Calculated properties

Crystal & Symmetry & System & Method & Remark & Result & experimental value \\
\hline
SrMgVF6 & P-31c & - & r2SCAN+U shifted to the HSE06 gap & - & energy at which direct absorption first reaches 1 per micrometre 6.34 eV; calculated absorption onset relative to the band gap 2.77 eV; energy at which direct absorption first reaches 10 per micrometre 9.47 eV; 589 nm absorption coefficient due to k-conserving transitions 0.00 per μm; theoretical maximum power conversion efficiency of a 0.5 μm thick solar cell from direct absorption 0.0 % & - \\
cubic double perovskite Sr$_2$GaSbO$_6$ & - & - & HSE06 hybrid DFT & - & calculated band-gap energy 2.96 eV & Sr2GaSbO6 (B-site ordered tetragonal double perovskite, I4/m): band gap = 3.83 eV (powder, 300 K, diffuse reflectance) \\
CaMn(SO4)2 & C2/m & - & r2SCAN+U & has imaginary modes; without LO-TO splitting & highest Γ-point phonon frequency 1243 1/cm & - \\
CuGaTe0.208S1.792 & I-42d & random alloy & HSE06 hybrid DFT & - & calculated band gap in the presence of spin-orbit coupling 1.93 eV; calculated bandgap bowing coefficient b 1.86 eV; bowing parameter with spin-orbit coupling 1.68 eV & - \\
Ba$_3$CaSi$_2$ & Ibam, No. 72 & Ho substituting for Ca, in the growth that favours it most & r2SCAN with HSE06 band edges & further charges may be stable & defect formation energy E^f for a mid-gap Fermi level -0.09 eV & - \\
HfAgSn$_2$ & Pmma, No. 51 & - & r2SCAN meta-GGA & - & ΔE$_f$ -0.15 eV/atom & - \\
K$_2$LaAcTe$_4$ & P2/m, No. 10 & - & r2SCAN+rVV10 & - & calculated band-gap energy 2.01 eV & - \\
ZrSiO4 & I41/amd & - & HSE06 hybrid DFT & - & calculated E$_g$^dir 6.79 eV & - \\
Nb$_2$NiRuSn$_2$ & I-42d, No. 122 & - & r2SCAN meta-GGA & - & abs(C$_Q$) for Ni 2.42 MHz; maximum nickel nuclear quadrupole resonance (NQR) frequency 1.21 MHz; electric field gradient V$_{zz}$ at Ru 1.46 ×10²¹ V/m²; EFG asymmetry parameter η at the Ru site 0.00; abs(C$_Q$) for Ru 16.2 MHz; maximum ruthenium nuclear quadrupole resonance (NQR) frequency 4.87 MHz & - \\
LaPtSbO6 & P312 & - & r2SCAN meta-GGA & - & electron polaron coupling constant α 4.80; polaron binding energy for electrons 247 meV; electron polaron mass 12 m₀; effective longitudinal optical phonon frequency 48 meV & - \\
In$_{15}$GaSn$_4$ & P4/mmm, No. 123 & - & r2SCAN meta-GGA & - & interband part of Im ε(ω) at a photon energy of 0.5 eV 131; interband part of Im ε(ω) at a photon energy of 0.75 eV 74; interband part of Im ε(ω) at a photon energy of 1 eV 35; interband part of Im ε(ω) at a photon energy of 1.25 eV 28; interband part of Im ε(ω) at a photon energy of 1.5 eV 33; interband part of Im ε(ω) at a photon energy of 2 eV 18 & - \\
In$_3$GaP$_2$Bi$_2$ & Amm2, No. 38 & - & DFT (PBEsol) & - & average volume per atom 29.7 A^3/atom & - \\
Fm-3m Al(111) on R-3m Sr3V2O8(0001) & - & - & r2SCAN+rVV10 & this method failed a lab check: work of separation & work of separation per unit area 0.655 J m-2 & - \\
NaAlSe$_2$ & C2/c, No. 15 & +1.6% biaxial strain in the (001) plane & HISS & - & average volume per atom 25.8 A^3/atom & - \\
Au$_3$Sn$_2$Sb$_2$ & C2/m, No. 12 & - & r2SCAN+rVV10 & - & interband part of Im ε(ω) at a photon energy of 3 eV 12; interband part of Im ε(ω) at a photon energy of 5 eV 4.6 & - \\
BaLaO$_2$ & P-3m1, No. 164 & - & r2SCAN meta-GGA & - & largest local moment 0.30 Bohr magnetons; magnetic polarization J 0.00 T; absolute spin polarisation at the Fermi level 4 % & - \\
Sr$_2$AsN$_2$ & C2/m, No. 12 & - & HSE06 hybrid DFT & - & calculated E$_g$^dir 1.10 eV & - \\
SrCd$_3$O$_4$ & R-3c, No. 167 & element: Sr & harmonic phonons in HSE06 (as a correction to r2SCAN's) & - & lowest ω$_{opt}$(Γ) from HSE06 (< 0 if imaginary) 69 1/cm; HSE06 highest zone-center phonon frequency without the non-analytical correction 546 1/cm; HSE06 frequency of the lowest cell-doubling zone-boundary mode (imaginary modes shown as negative) 27 1/cm; HSE06 most negative phonon frequency (0 if no imaginary modes) 0 1/cm; phonon ω$_{max}$ (HSE06) 546 1/cm; average phonon frequency (HSE06) 218 1/cm & - \\
V$_3$Cr$_2$Ru$_3$ & Immm, No. 71 & - & r2SCAN meta-GGA & - & bulk resistivity times mean free path along the axis where the product is largest 50.6 ×10⁻¹⁶ Ω m² & - \\
Cs$_3$Cd$_2$SnCl$_9$ & P-3m1, No. 164 & - & r2SCAN+rVV10 shifted to the HSE06 gap & - & calculated absorption onset relative to the band gap 1.09 eV; energy at which direct absorption first reaches 10 per micrometre 3.41 eV; 589 nm absorption coefficient due to k-conserving transitions 0.00 per μm; theoretical maximum power conversion efficiency of a 0.5 μm thick solar cell from direct absorption 1.1 % & - \\
Zr$_6$Co$_{16}$Ge$_7$ & Fm-3m, No. 225 & - & r2SCAN meta-GGA & - & ΔE$_f$ -0.40 eV/atom & - \\
Hg$_{0.5}$Mg$_{0.5}$Te/CdTe heterojunction (substrate: CdTe(001)) & - & - & HSE06+SOC & - & barrier height for electrons going from Hg$_{0.5}$Mg$_{0.5}$Te to CdTe 0.152 eV; barrier height for holes going from Hg$_{0.5}$Mg$_{0.5}$Te to CdTe -0.0502 eV; calculated band gap E$_g$ of Hg$_{0.5}$Mg$_{0.5}$Te 1.16 eV; calculated band gap E$_g$ of CdTe 1.27 eV & - \\
IrIn$_2$ & Fddd, No. 70 & - & r2SCAN meta-GGA & - & calculated band-gap energy 0.00 eV & - \\
LiBa$_2$Fe$_2$N$_3$ & C2/c, No. 15 & at 300 K & r2SCAN meta-GGA & - & lattice thermal conductivity along the a axis 3.7 W/mK; phonon thermal conductivity along b 3.2 W/mK; κ$_L$ along c 3.1 W/mK & - \\
KSi2BO6 & P212121 & - & r2SCAN meta-GGA & - & average volume per atom 12.2 A^3/atom & volume = 12.23 Å³/atom (diffraction) \\
Zn$_2$Ge$_2$AsP$_3$ & C2, No. 5 & n-type conduction & r2SCAN+SOC & - & Seebeck coefficient (1e+18 cm⁻³ doping, 300 K) -525 μV/K; Seebeck coefficient (1e+19 cm⁻³ doping, 300 K) -331 μV/K; Seebeck coefficient (1e+20 cm⁻³ doping, 300 K) -161 μV/K; Seebeck coefficient (1e+21 cm⁻³ doping, 300 K) -57 μV/K & - \\
rhombohedral ZnIn$_2$S$_4$ & - & - & r2SCAN+rVV10 and r2SCAN & - & electron polaron coupling constant α 0.538; polaron binding energy for electrons 18 meV; electron polaron mass 0.18 m₀ & - \\
NiGe3Se2Te2 & Cm & - & DFT (PBEsol) & - & lowest zone-center optical phonon frequency (negative if imaginary) 56.76 1/cm & - \\
InAl$_5$P$_4$Sb$_2$ & P3m1, No. 156 & - & r2SCAN+SOC & - & N(E) within ~0.4 eV of E$_F$ 0.092 states/eV per atom & - \\
BaCa$_3$CdTe$_5$ & Cm, No. 8 & - & PET-OMAD-S+D3(BJ) (machine-learned potential) & - & lowest zone-center optical phonon frequency (negative if imaginary) 46.78 1/cm & - \\
C10H9AuBrNS & P-1 & - & r2SCAN+rVV10 & - & E_above_hull 246 meV atom⁻¹; cohesive energy 4.83 eV/atom; crystal density 2.81 g/cm3; SOC-corrected formation energy 0.013 eV/atom & - \\
Cs$_3$Ce$_2$YSe$_6$ & C2/m, No. 12 & - & r2SCAN+rVV10 & - & E_above_hull 3 meV atom⁻¹; cohesive energy 4.66 eV/atom; crystal density 5.06 g/cm3 & - \\